DFT results

GGA-PBEsol run on fluorite-type In₂Au, under biaxial strain of +2% in the (111) plane finished: resistivity ρ at 300 K = 8 μΩ-cm [experiment: unstrained In2Au (Fm-3m): resistivity 6.3 μΩ cm (273 K)]
r2SCAN meta-GGA run on anti-CdI2-type Ta₂C finished: resistivity ρ at 300 K = 14 μΩ-cm [experiment: resistivity 49 μΩ cm (293 K)]
r2SCAN meta-GGA run on WC-type MoP finished: resistivity ρ at 300 K = 11 μΩ-cm
GGA-PBEsol run on AlB2-type YB₂ (#191) finished: resistivity ρ at 300 K = 13 μΩ-cm [experiment: resistivity 39 μΩ cm (300 K)]
r2SCAN meta-GGA run on ReLaSi (#129) finished: resistivity ρ at 300 K = 69 μΩ-cm
r2SCAN meta-GGA run on CaF2-type Al₂Pt, P = 3 GPa finished: resistivity ρ at 300 K = 7 μΩ-cm
r2SCAN meta-GGA run on face-centered cubic Au finished: resistivity ρ at 300 K = 3 μΩ-cm [experiment: resistivity 2.2 μΩ cm (bulk value)]
r2SCAN meta-GGA run on AlNb₂C MAX phase, P = 6 GPa finished: resistivity ρ at 300 K = 14 μΩ-cm [experiment: AlNb2C (P63/mmc) at ambient pressure: resistivity 29 μΩ cm (300 K)]
GGA-PBEsol run on β-AlLi (#227), P = 15 GPa finished: resistivity ρ at 300 K = 29 μΩ-cm [experiment: AlLi (Fd-3m) at ambient pressure: resistivity 21 μΩ cm (295 K)]
r2SCAN meta-GGA run on Ti2HfCN2 (P3m1) finished: resistivity ρ at 300 K = 26 μΩ-cm
r2SCAN meta-GGA run on beta-CuPd, under biaxial strain of +2.4% in the (001) plane finished: resistivity ρ at 300 K = 4 μΩ-cm [experiment: unstrained CuPd (Pm-3m): resistivity 5.48 μΩ cm (polycrystal, 295 K, resistometry)]
GGA-PBEsol run on AgW₃ (#221) finished: resistivity ρ at 300 K = 12 μΩ-cm